DFT results

PbAl₂Br₈ [No. 12] by r2SCAN+rVV10 → calculated Eg 3.86 eV
LaBi2Sb2 [Cmcm], (100) surface, 6.7 Å film by HSE → calculated Eg 0.00 eV
Li₆TaBiO₈ [No. 42] by HSE → calculated Eg 3.88 eV
Zr6RhS2 [Pnnm] by r²SCAN → calculated Eg 0.00 eV
YWO4 [Cmmm], (010) surface, 6.9 Å film by HSE → calculated Eg 0.00 eV
HfFeCu4 [F-43m] by mBEEF → calculated Eg 0.00 eV
ZnTi [No. 187] by GGA-PBEsol → calculated Eg 0.00 eV
In2Te5 [I4/m], -4.5% biaxial strain in the (001) plane, other dimensions held by HSE → calculated Eg 1.23 eV
Sr₂YBiO₆ [No. 12] by r²SCAN → calculated Eg 2.68 eV
wurtzite AlAs [P63mc] by r²SCAN → calculated Eg 2.13 eV; vs expt.: AlAs (F-43m): band gap = 2.23 eV (4 K)
Cu₆GeWSe₈ [No. 216] by HSE → calculated Eg 1.01 eV; vs expt.: Cu6GeWSe8 (hexagonal): band gap = 1.59 eV (polycrystal)
Ba₂Hg₃Pd₇O₁₄ [No. 12] by HSE → calculated Eg 0.00 eV
MgSnZn2O4 [Pmm2] by rVV10+SOC → calculated Eg 1.25 eV
stannite Cu₂ZnSnS₄ by r2SCANh → calculated Eg 1.05 eV
SrIn2S4 [I422] by EV93 → calculated Eg 2.87 eV
KLiCrCl₆ [No. 5] by HSE → calculated Eg 1.28 eV
NaLiPbCl₄ [No. 74] by HSE → calculated Eg 4.49 eV
RbICl₄ [No. 140] by r2SCAN+rVV10 → calculated Eg 2.63 eV
Mn₅ZnGa₄ [No. 123], biaxially strained by +2.4% in the (001) plane by SOGGA11 → calculated Eg 0.00 eV
PTeCl₉ [No. 46] by HSE → calculated Eg 2.87 eV
Ti2Pd5Pt5 [C2/m] by r²SCAN → calculated Eg 0.00 eV
NiInS₂ [No. 9] by HSE → calculated Eg 0.15 eV
La₂CuInSe₄ [No. 63] by HSE → calculated Eg 1.36 eV
Ca₂BiI [No. 166] by evGW0@PBEsol → calculated Eg 1.84 eV
Zn₃ScS₄ [No. 65], constrained to the Mg₃ScS₄ lattice by HSE → calculated Eg 0.00 eV
ZrTa₂Ga [No. 63] by r²SCAN → calculated Eg 0.00 eV
U(P₂S₆)₂ [No. 88] by HSE → calculated Eg 2.63 eV
cubic K₂SnCl₆ by HSE06@PBE → calculated Eg 3.78 eV
Sr2PbO4 [I4/mmm], on the lattice of Sr2SnO4 by BEEF-vdW → calculated Eg 1.53 eV; vs expt.: Sr2PbO4 (Pbam): optical gap = 1.75 eV (roughly, at room temperature, by diffuse reflectance, on a powder)
Gd₃Fe₄AmO₁₂ [No. 6] by HSE → calculated Eg 3.16 eV
MnMo₆Se₈ Chevrel phase by HSE → calculated Eg 0.00 eV
PrSiS3 [P21/c] by HSE (remark: 4f levels left out) → calculated Eg 3.04 eV